First-principles data

1. Sr2Ag3 [Immm]: WC DOS near EF (about ±0.2 eV) 0.497 states/eV per atom
2. BaZnInSn2 [I-4m2]: r2SCAN meta-GGA barium electric field gradient (Vzz) 1.49 ×10²¹ V/m², quadrupole asymmetry parameter for barium 0.00, Ba NQCC (absolute value) 8.48 MHz, highest-frequency Ba NQR line 4.24 MHz, zinc electric field gradient (Vzz) -0.91 ×10²¹ V/m², quadrupole asymmetry parameter for zinc 0.00
3. LiFeGe2O6 [C2/c]: HSE06 hybrid DFT largest absolute integrated magnetization in any Fe atomic sphere 4.02 μ_B, largest absolute integrated magnetization in any O atomic sphere 0.11 μ_B; vs observed: LiFeGe2O6 (P21/c): ordered moment = 4.48 μB (for Fe, at 1.5 K, by neutron diffraction)
4. trisodium trithioarsenite [P213], Na_As: r2SCAN with HSE06 band edges zero-phonon line (ZPL) for electron capture at q = -1 1.39 eV, reorganization energy for electron capture by the q = -1 defect 0.76 eV, ⟨ħω⟩ (e⁻ capture, initial q = -1) 24 meV, lower bound to the Huang-Rhys S factor for electron capture at a centre in charge state -1 30.9, configuration-coordinate crossing-point barrier for electron capture by the -1 charge state 0.13 eV, luminescence band maximum for radiative capture of an electron by the defect with charge -1 0.64 eV
5. Sr2HfS4 [Pbca]: r2SCAN meta-GGA bulk modulus B0 62 GPa
6. YH2 (111) (Fm-3m) on Au (111) (Fm-3m): r2SCAN+rVV10 interface separation energy 2.28 J/m^2, shortest nearest-neighbour distance across the interface 2.37 Å, work function of the film minus that of the substrate -2.34 eV
7. V4MnSi3 [I4/mcm]: r2SCAN meta-GGA shortest Mn–Mn distance 2.35 Å, shortest Si–Si distance 2.35 Å, Mn–Si nearest-neighbor distance 2.43 Å, V–Si nearest-neighbor distance 2.47 Å
8. cubic cadmium thioindate: r2SCAN meta-GGA cadmium electric field gradient (Vzz) 0.00 ×10²¹ V/m², indium electric field gradient (Vzz) -1.72 ×10²¹ V/m², quadrupole asymmetry parameter for indium 0.00, In NQCC (absolute value) 32.2 MHz, highest-frequency In NQR line 5.36 MHz, sulfur electric field gradient (Vzz) 2.19 ×10²¹ V/m²
9. ordered K1.5Na0.5ZnF4 [P-3m1]: HSE06 hybrid DFT computed smallest direct band-gap energy Eg,dir 7.09 eV, computed band gap with SOC 7.07 eV
10. TiSn2O6 [P42/mnm], holes: r2SCAN with spin–orbit coupling S at carrier concentration 1e+18 cm⁻³ and T = 600 K 644 μV/K, S at carrier concentration 1e+19 cm⁻³ and T = 600 K 446 μV/K, S at carrier concentration 1e+20 cm⁻³ and T = 600 K 252 μV/K, S at carrier concentration 1e+21 cm⁻³ and T = 600 K 92 μV/K
11. Ti3NbC2 [R-3m]: r2SCAN meta-GGA maximum ρλ over the transport axes 12.6 ×10⁻¹⁶ Ω m²
12. TiNbMnFe [P4mm]: r2SCAN meta-GGA TCW 361 K
13. La2O2S (0001) (P-3m1)/InSe (0001) (P63/mmc) heterointerface: r2SCAN+rVV10 with HSE06 band edges ΔEv (film relative to the substrate) 0.186 eV, ΔEc (film relative to the substrate) 3.15 eV
14. CsLiHgSe2 [I-4m2]: HSE06 hybrid DFT computed band gap 1.8 eV
15. molybdenum hemicarbide [P-3m1]: GGA-PBEsol lowest ω_opt(Γ) (< 0 if imaginary) 200.9 cm^-1
16. Pt (110) (Fm-3m) on LaAlO3 (110) (Pm-3m): r2SCAN+rVV10 shortest nearest-neighbour distance across the interface 1.98 Å, potential step due to the interface dipole 0.891 eV
17. ordered Cd0.125Zn0.875Se0.25Te0.75 [Pmm2], biaxial ε∥ = -0.8%, (010) plane: GGA-PBEsol (remark: without LO-TO splitting) highest-frequency Γ mode without LO–TO splitting 207 cm^-1
18. Ir2NbAl [P4/mmm]: r2SCAN meta-GGA G-modulus 142 GPa, modulus of elasticity in tension 362 GPa
19. Hf4NiCuSb2 [Pm]: r2SCAN meta-GGA Ni–Sb nearest-neighbor distance 2.56 Å, Cu–Sb nearest-neighbor distance 2.57 Å, Hf–Ni nearest-neighbor distance 2.65 Å, Hf–Cu nearest-neighbor distance 2.70 Å
20. LaZn5 [P6/mmm]: r2SCAN meta-GGA a-axis plasma energy 4.0 eV, ħω_p,c 5.0 eV
21. ordered CuIn0.5Al0.5S2 (001) [I-42m], terminated by a half-occupied layer of Cu, with 2 S beneath, from the bulk band edges: r2SCAN meta-GGA surface electron affinity χ 4.0 eV
22. Sr3Ga2O6 [I4/mmm]: r2SCAN meta-GGA B/G ratio 2.06, longitudinal elastic wave velocity (vl) 6.13 km/s, transverse sound velocity 3.33 km/s, Debye sound velocity vD 3.71 km/s, characteristic Debye temperature Θ 463 K, minimum phonon thermal conductivity 1.2 W/(m K)
23. AuSbF6 [Fm-3m]: r2SCAN meta-GGA (remark: has imaginary modes) high-frequency dielectric constant 2.47, index of refraction 1.57, n_max − n_min 0.000, reflectivity below the band gap 0.049, αel 13.1 Å³ per formula unit, maximum polar LO phonon wavenumber 645 cm^-1
24. AgCuAl2Se4 [I-42m]: HSE06 with spin–orbit coupling 900 K thermoelectric power (TEP) without doping -673 μV/K